DFT results

compound & symmetry & system & functional & calculated band gap E$_g$ [eV] & expt. \\
\hline
ScK$_3$F$_6$ & P2$_1$/c & - & DFT-HSE06 & 9.00 & - \\
BiLiCs$_2$I$_6$ & Fm$\bar{3}$m & - & HSE12s & 2.80 & - \\
SrZnSe$_2$O$_8$ & R$\bar{3}$ & - & DFT-HSE06 & 5.31 & - \\
Mg$_2$TeS & Cm & - & DD-RSH-CAM & 3.29 & - \\
TiGeO$_4$ & Cmmm & - & an optimally tuned hybrid with spin-orbit coupling & 3.32 & - \\
Cd$_2$ZnBeS$_4$ & P$\bar{4}$2m & - & DD-RSH-CAM & 3.46 & - \\
Cu$_5$Pt$_6$W & Cmmm & - & DFT-r2SCAN & 0.00 & - \\
Cu$_2$CTe$_3$ & P$\bar{3}$m1 & - & r²SCAN+rVV10 & 0.00 & - \\
PdNb & P4/nmm & - & MS-B86bl & 0.00 & - \\
InPd$_3$(100) slab & Pmmn & 6.9 Å thick film & DFT-r2SCAN & 0.00 & - \\
Co$_2$MnO$_6$H & Pmn2$_1$ & - & DFT-HSE06 & 0.50 & - \\
Ga$_2$Zn$_2$MgSr & P$\bar{3}$m1 & - & DFT-HSE06 & 0.00 & - \\
K3PtHS2O6Cl2 & Cmc21 & - & DFT-HSE06 & 4.59 & - \\
PbSnLa$_4$Ge$_4$ & P4/m & - & optPBE-vdW & 0.00 & - \\
BiCdSb & P1 & - & HSE06 with spin-orbit coupling & 0.00 & - \\
Sn$_2$CdSe$_2$Te & I4/mmm & - & WC & 0.00 & - \\
Pd$_3$Zr$_2$Ca & P4/mmm & - & DFT-r2SCAN & 0.00 & - \\
CrK$_4$O$_5$ & I4 & - & DFT-HSE06 & 2.71 & - \\
CaK$_2$I$_2$Cl$_2$ & I4/mmm & - & DFT-HSE06 & 5.10 & - \\
CuBaSi(11$\bar{2}$0) slab & P$\bar{6}$m2 & 10.3 Å thick film & DFT-HSE06 & 0.00 & - \\
Cu$_3$NiMg$_2$ & R$\bar{3}$m & - & DFT-r2SCAN & 0.00 & - \\
SbBO$_3$ & Cc & - & DFT-HSE06 & 4.76 & - \\
Sn$_3$Ge$_7$Si$_2$ & Cm & +2% biaxial strain in (010), no Poisson relaxation & DFT-PBEsol & 0.00 & - \\
FeMnS$_2$ & P$\bar{4}$m2 & - & HSE06+D3(BJ) & 0.00 & - \\
InBiP$_2$S$_6$ & R3 & - & DFT-r2SCAN & 1.80 & - \\
SnGa$_2$MgN$_4$ & I$\bar{4}$2m & - & r²SCANh & 2.31 & - \\
monoclinic Sn2SeSO10 & C2 & pressurized to 1.5 GPa & DD-r²SCANH & 6.11 & - \\
bowieite (dirhodium trisulfide) & - & without spin polarization & DFT-r2SCAN & 0.46 & Rh2S3 (Pbcn): band gap = 0.8 eV (300 K, thermal activation) \\
C6H10N4O6 & C2/c & - & r²SCAN+rVV10 & 4.07 & - \\
Br & P21/c & - & evGW0@r²SCAN & 2.70 & - \\
CuEu$_2$S$_3$ & Pnma & - & DFT-HSE06 & 0.00 & - \\
TaTiMnO$_6$ & P4$_2$nm & - & r²SCAN+U & 1.22 & - \\